Computed values

cubic tin monotelluride | PBE | volume: 32.8 Å³ per atom [observed: volume 31.11 Å³/atom (diffraction)]